Calculated properties

Formula & Symmetry & Case & Theory & Remark & Result & measured \\
\hline
RaCu$_{2}$O$_{4}$ & I4$_{1}$/a, no. 88 & - & r2SCAN & - & distance to the convex hull 0.0 meV atom⁻¹; cohesive energy 4.28 eV per atom; crystal density 7.11 g/cm³; ΔE$_{f}$ with SOC -1.339 eV per atom & - \\
Ti$_{2}$RhSi$_{2}$ & P4/mbm, no. 127 & - & r2SCAN & - & absorptive part of the interband relative permittivity at 0.5 eV 17; absorptive part of the interband relative permittivity at 0.75 eV 32; absorptive part of the interband relative permittivity at 1 eV 28; absorptive part of the interband relative permittivity at 1.25 eV 28; absorptive part of the interband relative permittivity at 1.5 eV 24; absorptive part of the interband relative permittivity at 2 eV 23 & - \\
Y$_{6}$PdTe$_{5}$ & C2/m, no. 12 & - & r2SCAN+rVV10 & - & real part of the relative permittivity at 633 nm 2.3; imaginary part of the dielectric function at 633 nm 5.7 & - \\
Pd$_{5}$SnSi & P4/mmm, no. 123 & n-type conduction & r2SCAN+SOC & The undoped crystal's own electrons and holes change the coefficient by 10 μV/K or more up to 10²¹ per cm³ at 300 K, up to 10²¹ at 600 K and up to 10²¹ at 900 K, and the second set's often at heavier doping and lower temperature too. Those values, of which some even have their sign reversed, hang on the overlap, and on giving electrons and holes the same relaxation time & (S²σ/τ)_max at T = 300 K 0.033 ×10¹⁰ W/(m K² s); (S²σ/τ)_max at T = 600 K 0.11 ×10¹⁰ W/(m K² s); (S²σ/τ)_max at T = 900 K 0.38 ×10¹⁰ W/(m K² s) & - \\
Li2CuRh3S6 & R-3 & - & WC & - & heat of formation -0.68 eV per atom & - \\
HfAs$_{8}$O$_{18}$ & C2/c, no. 15 & - & r2SCAN & - & shortest As–O bond length 1.66 angstrom; shortest Hf–O bond length 2.16 angstrom & - \\
Pt$_{7}$Sn & Fm$\bar{3}$m, no. 225 & - & HSE06 & - & electronic DOS in a window of about ±0.2 eV centered on the Fermi energy 0.783 states/eV per atom & - \\
BiAlO$_{3}$ & P2$_{1}$/m, no. 11 & - & r2SCAN & - & Θ$_{D}$ (elastic) 354.6 K & - \\
PdCoO$_{2}$(01$\bar{1}$2) on top of InGaAs$_{2}$(100) [zincblende (110)] & - & - & r2SCAN+rVV10 & - & shortest film–substrate distance 2.42 angstrom; interfacial dipole shift 0.489 eV & - \\
Ni5Pt2 & C2/m & - & r2SCAN & - & density of states at the Fermi level 1.06 per eV per atom & - \\
Dy$_{2}$O$_{2}$Te & I4/mmm, no. 139 & n-type conduction & r2SCAN+SOC & The undoped crystal's own electrons and holes change the coefficient by 10 μV/K or more up to 10¹⁸ per cm³ at 900 K, and the second set's often at heavier doping and lower temperature too. Those values hang on the gap, and on giving electrons and holes the same relaxation time. r2SCAN usually makes a gap too narrow. In the DFT code and without spin-orbit coupling, HSE06 gives these bands a gap of 1.68 eV & (S²σ/τ)_max at T = 300 K 11 ×10¹⁰ W/(m K² s); (S²σ/τ)_max at T = 600 K 22 ×10¹⁰ W/(m K² s); (S²σ/τ)_max at T = 900 K 33 ×10¹⁰ W/(m K² s) & - \\
CaYMg14 & P-6m2 & - & r2SCAN & - & unscreened Drude plasma energy 3.97 eV; unscreened plasma energy (minimum over polarisation directions) 3.20 eV; lowest plasmon excitation energy 10.78 eV; −ε$_{1}$/ε$_{2}$ at 633 nm 2.2; solar absorptance of an opaque sample 17 %; luminous transmittance of a 10 nm thick film 31 % & - \\
Ca$_{3}$Ni$_{8}$Ga & R3m, no. 160 & - & r2SCAN & - & bulk modulus 113 GPa & - \\
Ta$_{2}$Ge & I4/mcm, no. 140 & - & r2SCAN & - & Eliashberg coupling constant λ 0.68; proportion of the total e-ph coupling strength λ carried by the three lowest-lying branches 41 %; SC transition temperature (Tc) 3.3 K; superconducting Tc from anisotropic theory 3.8 K; McMillan superconducting critical temperature 3.5 K; Tc (Allen-Dynes) 3.7 K & Ta2Ge (phase not stated): superconducting temperature = 1.6 K \\
MgF2 & P-6m2 & - & HSE06 & - & calculated minimum direct band gap 8.05 eV & MgF2 (P42/mnm): band gap = 12.4 eV (reflectance) \\
MoSi$_{2}$(110)/single-layer antimonene & - & - & r2SCAN+rVV10 & - & rigid work of separation 1.30 J/m^2; interlayer spacing at the contact 2.64 angstrom; work function Φ of the contact 4.14 eV; change in E$_{vac}$ after adding the 2D layer -0.0617 eV & - \\
Pd$_{4}$PtAg$_{3}$ & C2/m, no. 12 & - & r2SCAN & - & bulk resistivity times mean free path along the axis where the product is largest 10.7 ×10⁻¹⁶ Ω m² & - \\
CrFe2Co4Pt9 & P4/mmm & - & r2SCAN & - & heat of formation -0.24 eV per atom & - \\
Zr2I3Cl3 & P-62m & - & r2SCAN+rVV10 shifted to the HSE06 gap & - & E$_{onset}$ (direct absorption, α = 10/μm) 1.23 eV; ideal solar cell efficiency for a 0.5 μm thick absorber with direct absorption only 23.8 % & - \\
NaPd4As3 & Imm2 & - & HSE06 & - & calculated VBM–CBM gap 0.00 eV & - \\
KNaAsH & P3m1 & - & r2SCAN+D3(BJ)-ATM & - & ε(0) 11.0 & - \\
Ba$_{2}$ZnSe$_{3}$ & Pnma, no. 62 & - & r2SCAN+rVV10 & without LO-TO splitting & highest Γ-point phonon frequency 225 cm⁻¹ & - \\
Na$_{2}$CaVO(PO$_{4}$)$_{2}$ & Pnma, no. 62 & - & r2SCAN+U & - & one-dimensional rms displacement of Na atoms at 0 K 0.065 angstrom; one-dimensional rms displacement of Ca atoms at 0 K 0.049 angstrom; one-dimensional rms displacement of V atoms at 0 K 0.039 angstrom; one-dimensional rms displacement of P atoms at 0 K 0.039 angstrom; one-dimensional rms displacement of O atoms at 0 K 0.058 angstrom & - \\
TaVRuGa & F$\bar{4}$3m, no. 216 & - & r2SCAN & - & net magnetization 0.58 T; spin polarisation P(E$_{F}$) -38 % & - \\
Li$_{2}$PtH$_{6}$ & Fm$\bar{3}$m, no. 225 & cadmium at the lithium position & r2SCAN with HSE06 band edges & - & (+/0) thermodynamic transition level above the valence band edge 3.86 eV; (+/0) thermodynamic transition level below the conduction band edge 0.03 eV & - \\
C$_{5}$H$_{5}$FBrN & P2$_{1}$/m, no. 11 & - & r2SCAN+D4 & doubtful & electron effective mass 2.91 m0 & - \\
La$_{5}$Sc$_{4}$Pt$_{4}$ & I4/m, no. 87 & - & r2SCAN & - & La-5d N(E$_{F}$) per eV per La atom 1.21; La-4f N(E$_{F}$) per eV per La atom 0.12; Sc-3d N(E$_{F}$) per eV per Sc atom 1.00; Pt-5d N(E$_{F}$) per eV per Pt atom 0.13 & - \\
CeNiSn3 & Cmmm & - & r2SCAN & - & main component V$_{zz}$ of the EFG tensor at Ni -3.33 ×10²¹ V/m²; asymmetry parameter η of the Ni EFG tensor 0.17; magnitude of the Ni quadrupole coupling constant 13.0 MHz; highest pure quadrupole resonance frequency of nickel 6.55 MHz & - \\
SrV$_{2}$O(PO$_{4}$)$_{2}$ & Pnma, no. 62 & - & r2SCAN+U & - & crystal density 3.73 g/cm³; energy above the convex hull of competing phases -14 meV atom⁻¹ & - \\
MoAl$_{5}$ & R32, no. 155 & - & HSE06 & - & V/N 15.2 Å³ per atom & MoAl5 (R-3c): volume = 15.47 Å³/atom (diffraction) \\
C$_{16}$H$_{24}$Br$_{2}$O$_{8}$ & P$\bar{1}$, no. 2 & - & r2SCAN+rVV10 & - & Bader volume averaged over C sites 8.3 Å3; Bader volume averaged over H sites 5.9 Å3; Bader volume averaged over O sites 15.8 Å3; Bader volume averaged over Br sites 32.7 Å3 & - \\
KBa$_{2}$PaSe$_{5}$ & Immm, no. 71 & - & r2SCAN+rVV10 shifted to the HSE06 gap & - & refractive index n$_{a}$ at 589 nm 2.63; RI at 589 nm (along b) 2.60; real part of the refractive index for E ∥ c at 589 nm 2.65 & - \\